Within r²SCAN+rVV10 with HSE06 band edges, the Fm-3m Ni (100)/P4/nmm SnO (001) contact (remark: this method failed a lab check: a barrier's change between two metals on one substrate) is found to have an electron injection barrier of -0.15 eV and a hole injection barrier of 0.39 eV. C2H20CuLi2N6O22P6 [P-1, No. 2] was studied in r²SCAN+U+rVV10, where its ΔE_hull equals 35 meV/atom and its density ρ equals 2.16 g/cc. The (10-11) surface of TlHg3Cd3GeSb3Se12 [R3] was studied in r²SCAN+rVV10, where its surface formation energy equals 0.44 J/m². A (100)-oriented surface of TbIr4B4 [P42/n, No. 86] (outermost layer Tb, subsurface Ir) was studied in r²SCAN, where its E_vac − EF equals 2.89 eV. chalcopyrite silver aluminium telluride (at 1.5 GPa) was studied in DD-r²SCANH, where its theoretical min. direct gap equals 2.396 eV. Measurements on AgAlTe2 (I-42d) at ambient pressure find a band gap of 2.27 eV (300 K, room-temperature measurement quoted from Tell et al.). SiO2 (silicon dioxide) [P212121, No. 19] (under biaxial strain of +0.5% in the (001) plane) was studied in non-SCC DFTB (tight binding), where its volume per atom equals 13.7 Å³ per atom. Experimentally, unstrained SiO2 (P212121) has a volume of 15.57 Å³/atom (diffraction). Sc2PtCu2 [Immm] was studied in r²SCAN, where its B0 equals 122 GPa. Within HSE06, C7H20ClO2PSi2 [P-1, No. 2] is found to have a theoretical band-gap energy of 7.13 eV. Within PBEsol+DMFT, TaCo3 [I4/mmm] is found to have a largest lasting magnetic moment of any d shell in the paramagnetic regime of 0.446 μB and a largest instantaneous d-shell magnetic moment of 1.487 μB. Within PBEsol, LiPd2Ni9 [P-3m1, No. 164] (using the LiPd2Cu9 cell parameters) is found to have a near-Fermi-level density of states (DOS, window half-width ≈ 0.4 eV) of 1.417 states/eV per atom, a spin polarisation in the vicinity of the Fermi level of -60.54 % and a max. atomic spin moment ms of 0.646 μB. Within r²SCAN, La4As3O4 [Amm2, No. 38] is found to have a La 5d orbital occupancy per atom of 1.3, an occupied La 5d band centre relative to EF of -3.52 eV, a La 4f orbital occupancy per atom of 0.2, an occupied La 4f band centre relative to EF of -2.74 eV, an As 4s orbital occupancy per atom of 1.6 and an occupied As 4s band centre relative to EF of -10.16 eV. Within r²SCAN+rVV10 with HSE06 band edges, the I4/mmm TiAl3 (112)/P3121 GaPO4 (10-10) contact (remark: this method failed a lab check: a barrier's change between two metals on one substrate) is found to have an electron injection barrier of 0.59 eV and a hole injection barrier of 6.13 eV.